DFT results

r2SCAN+rVV10 run on trigonal CuPtMo2S6 (P312) finished: volume = 17.8 Å³ per atom
r2SCAN shifted to the HSE06 gap run on orthorhombic Pb2MgNpO8 (Cmmm) finished: refractive index at 589 nm (along a) = 2.17, refractive index at 589 nm (along b) = 2.18, refractive index at 589 nm (along c) = 2.34
DFT (PBEsol) run on TiMnAl2 (P4/mmm) finished: phonon-limited resistivity at 300 K = 20.0 μΩ cm
r2SCAN meta-GGA run on monoclinic Na3PaNp2N6 (C2/m), 237Np Mössbauer spectrum finished: isomer shift against NpAl2 (Np) = -24 mm/s
HSE06 hybrid DFT run on BaNiPF (P4/nmm) finished: lowest optical phonon at the zone centre (negative if imaginary) = -79.45 cm⁻¹
r2SCAN and HSE06 run on rhombohedral LaCuF6 (R-3) finished: strongest infrared line = 467 cm-1, strongest infrared line's intensity = 960 km/mol, total infrared intensity = 2579 km/mol, highest polar longitudinal frequency = 587 cm-1
r2SCAN meta-GGA run on Ca2Rh4Sb3As (P-4m2), 121Sb Mössbauer spectrum finished: mean isomer shift against InSb = 1.72 mm/s
r2SCAN+rVV10 run on amorphous Hf12.4Lu12Zr11O64.7 (remark: a learned potential made the glass) finished: harmonic heat capacity (500 K) = 0.355 J/(g K), harmonic heat capacity (600 K) = 0.366 J/(g K)
MACE-MPA-0 (machine-learned potential) run on orthorhombic In3BP4 (Amm2) finished: formation energy = 0.00 eV per atom
HSE06 + SOC run on Cd2SnSiAs4 (I-4) finished: undoped Seebeck coefficient (600 K) = -547 μV/K, undoped Seebeck coefficient (900 K) = -355 μV/K
optPBE-vdW run on triclinic CaCu11Si (P-1), neutral V_{Cu} (next to 1 Ca, 12 Cu and 1 Si), supercell size: 26 atoms, reference: pure elements (remark: doubtful: it includes the strain energy of another functional's geometry) finished: formation energy = 0.66 eV
r2SCAN+U run on monoclinic EuCrF5 (P21/c) finished: magnetic moment = 1.43 μB per atom
r2SCAN meta-GGA run on α-MoB2(0001) slab, terminated by Mo over 2 B finished: work function = 4.56 eV
PBEsol+DMFT run on monoclinic Sr2MnMgO2Se2 (Cm) finished: largest lasting moment of a d shell in the paramagnet = 4.777 μB, largest instantaneous moment of a d shell = 4.801 μB
HSE06+D3 run on tetragonal GeI4 (I-42m), at 6 GPa finished: volume = 32.2 Å³ per atom; vs experiment: GeI4 (Pa-3) at ambient pressure: volume 42.02 Å³/atom (diffraction)
r2SCAN+rVV10 run on monoclinic MgSn2As2 (C2), spin polarisation off finished: volume = 28.8 Å³ per atom